TlNi2S2 (I4/mmm): calculated and measured properties

### Band gap
| source | value | notes |
|---|---|---|
| PBE | 0.00 eV | calculated |
| r2SCAN | 0.00 eV | calculated |
| r2SCAN+rVV10 | 0.00 eV | calculated |
| rev-vdW-DF2 | 0.00 eV | calculated |
| LDA | 0.00 eV | calculated |
| PBEsol | 0.00 eV | calculated |
| HSE06 | 0.00 eV | calculated |
| SCAN | 0.00 eV | calculated |
| vdW-DF-cx | 0.00 eV | calculated |
| lab | 0 eV | ThCr2Si2-type tetragonal, metallic, no gap |

### Lattice constant a
| source | value | notes |
|---|---|---|
| PBEsol | 3.717 Å | calculated |
| r2SCAN | 3.769 Å | calculated |
| PBE | 3.807 Å | calculated |
| lab | 3.792 Å | diffraction |

### Volume
| source | value | notes |
|---|---|---|
| LDA | 16.76 Å³/atom | calculated |
| SevenNet-0 (machine-learned potential) | 18.51 Å³/atom | calculated |
| PET-OMat-S (machine-learned potential) | 18.6 Å³/atom | calculated |
| PET-OMAD-S (machine-learned potential) | 17.29 Å³/atom | calculated |
| r2SCAN | 18.34 Å³/atom | calculated |
| PET-MAD-S 1.6 (machine-learned potential) | 18.23 Å³/atom | calculated |
| SevenNet-l3i5 (machine-learned potential) | 18.99 Å³/atom | calculated |
| MACE-MPA-0 (machine-learned potential) | 18.15 Å³/atom | calculated |
| PBEsol | 17.33 Å³/atom | calculated |
| r2SCAN+rVV10 | 17.85 Å³/atom | calculated |
| PBE | 18.69 Å³/atom | calculated |
| rev-vdW-DF2 | 17.97 Å³/atom | calculated |
| lab | 18.36 Å³/atom | diffraction |

### Debye temperature
| source | value | notes |
|---|---|---|
| PET-OMAD-S (machine-learned potential) | 170 K | calculated |
| PBEsol | 213.8 K | calculated |
| lab | 197 K | ThCr2Si2-type tetragonal, single crystal, calorimetric, specific heat at 1 T |

### Lattice constant c
| source | value | notes |
|---|---|---|
| r2SCAN | 12.8 Å | calculated |
| PBEsol | 12.54 Å | calculated |
| PBE | 12.91 Å | calculated |
| lab | 12.77 Å | diffraction |